{"formula": "InBN2", "sg": "#115", "case": "-0.5% biaxial strain in the (001) plane", "xc": "PET-OMAD-S (machine-learned potential)", "volume [Å³ per atom]": 9.9}
{"formula": "Rb5Lu(O2)4", "sg": "#23", "xc": "r2SCAN meta-GGA", "total magnetic moment per atom [Bohr magnetons per atom]": 0.00}
{"formula": "A15 Mo3Si", "sg": "Pm-3n", "case": "on the lattice of Mo3Ge", "xc": "DFT (PBEsol)", "near-Fermi-level density of states (DOS, window half-width ≈ 0.2 eV) [states/eV per atom]": 0.506}
{"formula": "rutile SnO2", "sg": "#136", "xc": "PET-OMAD-S (machine-learned potential)", "B_0 [GPa]": 182, "experiment": "bulk modulus 212.3 GPa (single crystal, 298 K, ultrasonic pulse superposition)"}
{"formula": "KLiP2O6", "sg": "C2", "xc": "r2SCAN meta-GGA", "formation enthalpy [eV/atom]": -2.43}
{"formula": "Sr5Mg6Hg4P10", "sg": "#12", "xc": "r2SCAN meta-GGA", "volume [Å³ per atom]": 23.5}
{"formula": "PbTaS2", "sg": "#187", "xc": "optB86b-vdW", "volume [Å³ per atom]": 20.5}
{"formula": "Pt2ZnIn2Sn", "sg": "#115", "case": "wavelength: 633, thickness: 10", "xc": "r2SCAN meta-GGA", "smallest principal plasma frequency ħω_p [eV]": 6.78, "reflectivity R(λ = 633 nm) [%]": 78, "−ε_1/ε_2 at 633 nm": 1.90, "color coordinate L*": 84, "a* (redness/greenness)": 1, "CIE 1976 colour parameter b*": 28}
{"formula": "GeH2·NH3·H2O", "sg": "#4", "xc": "HSE06 hybrid DFT", "calculated lowest direct bandgap [eV]": 3.80}
{"formula": "ScOI", "sg": "C2/m", "xc": "r2SCAN+D4, averaged at 300 K", "mean hole effective mass m_h* [m_e]": 0.79}
{"formula": "Rb2KCrO4", "sg": "P-1", "xc": "r2SCAN+U", "remark": "the magnetic order is undecided", "highest magnetic moment on any atom [Bohr magnetons]": 0.77, "magnetization [T]": 0.08, "energy of the lowest non-ferromagnetic order relative to the ferromagnetic state [meV per magnetic atom]": 0.0}
{"formula": "Li2BaF4", "sg": "#40", "xc": "r2SCAN meta-GGA", "volume [Å³ per atom]": 11.7}
{"formula": "ZrIr3", "sg": "P63/mmc", "xc": "r2SCAN meta-GGA", "calculated band gap [eV]": 0.00}
{"formula": "zinc-blende ZnSe", "case": "+0.75% biaxial strain in the (001) plane", "xc": "PET-MAD-S 1.6 (machine-learned potential)", "volume [Å³ per atom]": 22.9, "experiment": "unstrained ZnSe (F-43m): volume 22.55 Å³/atom (diffraction)"}
{"formula": "LuAsO4", "sg": "#141", "case": "on the lattice of LuVO4", "xc": "PBE0", "calculated direct band gap [eV]": 6.429}
{"formula": "MgO", "sg": "#225", "case": "+1% biaxial strain in the (110) plane", "xc": "DFT (PBEsol)", "energy relative to the unstrained structure [meV atom⁻¹]": 2.002, "average of the two in-plane principal stresses (tension taken as positive) [GPa]": 3.698}
{"formula": "CsSnI3", "sg": "#65", "xc": "r2SCAN meta-GGA", "electron band mass [m_e]": 0.19}
{"formula": "CdInGaS4", "sg": "R3m", "xc": "r2SCAN+rVV10", "calculated density [g/cm^3]": 4.38, "energy relative to competing phases [meV atom⁻¹]": 87, "energy of cohesion [eV/atom]": 3.50, "experiment": "CdInGaS4 (hexagonal): density 4.19 g/cm³ (calculated from X-ray cell)"}
{"formula": "zinc-blende MgSe", "case": "(110)-oriented surface, 10.5 Å film", "xc": "HSE06@PBE", "CBM depth below vacuum [eV]": 3.13}
{"formula": "NbSSe", "sg": "#160", "case": "2D slab, 3 layers", "xc": "PBE+D3(BJ)", "cleavage energy E_cl [J/m²]": 0.62}
{"formula": "Lu5Ir3", "sg": "#193", "xc": "r2SCAN meta-GGA", "formation enthalpy [eV/atom]": -0.89}
{"formula": "KCN", "sg": "#11", "xc": "r2SCAN meta-GGA", "calculated density [g/cm^3]": 1.86, "energy of cohesion [eV/atom]": 4.77, "experiment": "KCN (cubic, Fm-3m): density 1.52 g/cm³"}
{"formula": "Li2MnO2", "sg": "#71", "xc": "HSE06 hybrid DFT", "highest magnetic moment on any atom [Bohr magnetons]": 2.64, "magnetization [T]": 0.00, "energy of the lowest non-ferromagnetic order relative to the ferromagnetic state [meV per magnetic atom]": -61}
{"formula": "wurtzite CdTe", "case": "at 3 GPa", "xc": "rev-vdW-DF2", "volume [Å³ per atom]": 33.8, "experiment": "CdTe (F-43m) at ambient pressure: volume 34.01 Å³/atom (diffraction)"}
{"formula": "NbMoRhAl", "sg": "#99", "xc": "DFT (PBEsol)", "lowest zone-center optical phonon frequency (negative if imaginary) [cm-1]": 67.17}
{"formula": "alpha-NaFeO2-type KBiS2", "xc": "DFT (PBEsol)", "remark": "without LO-TO splitting", "top zone-centre optical mode [cm-1]": 251}
{"formula": "MoS2–15% MoSe2 solid solution with 10^20.52 cm⁻³ Ti doping, grown at 1100 °C (anion share 0.8)", "xc": "VASP (PBEsol with hybrid band edges)", "log10 of the solubility limit in cm⁻³": 19.06}
{"formula": "Zn2Ni3O6", "sg": "#12", "xc": "r2SCAN+rVV10", "calculated density [g/cm^3]": 6.31, "energy relative to competing phases [meV atom⁻¹]": 99, "energy of cohesion [eV/atom]": 4.47, "density of states at the Fermi level [per eV per atom]": 0.36}
{"formula": "Sr2Mn2O5", "sg": "#55", "xc": "r2SCAN+U", "calculated density [g/cm^3]": 5.35, "energy relative to competing phases [meV atom⁻¹]": -23}
{"formula": "antifluorite K2S", "xc": "DFT (PBE)", "ε(0)": 6.4}
{"formula": "Ti3Ru2Al", "sg": "#123", "xc": "DFT (PBEsol)", "electron-phonon resistivity at 300 K [μΩ cm]": 53.8}
{"formula": "ZrTiSi2", "sg": "#31", "case": "(010)-oriented surface, 20.3 Å film", "xc": "PW91", "near-Fermi-level density of states (DOS, window half-width ≈ 0.2 eV) [states/eV per atom]": 0.492}